| Compound | Space group | measured | Functional | Result |
|---|---|---|---|---|
| orthorhombic La2ZnGe3 | Pmm2, orthorhombic | - | DFT (r2SCAN) | energy above hull 22 meV/atom; cohesive energy 4.27 eV/atom; states at Fermi level 0.31 per eV per atom; unenhanced Sommerfeld coefficient 4.38 mJ/(mol K²); density 6.67 g/cm³ |
| rock-salt gallium(III) nitride (GaN) | - | GaN (P63mc): heat capacity = 35.4 J/(mol K) (single crystal, 298 K, DSC), standard entropy = 36.5 J/(mol K) (powder, 298 K, heat-capacity calorimetry); GaN (hexagonal, P63mc): linear thermal expansion coefficient = 5.59 10⁻⁶/K (used for in-plane mismatch) | PET-OMAD-S (machine-learned potential) | mean linear thermal expansion coefficient at 300 K 12.08 10⁻⁶/K; mean Grüneisen parameter at 300 K 2.480; heat capacity at constant pressure at 300 K 40.94 J/(mol K); entropy at 298.15 K 38.82 J/(mol K) |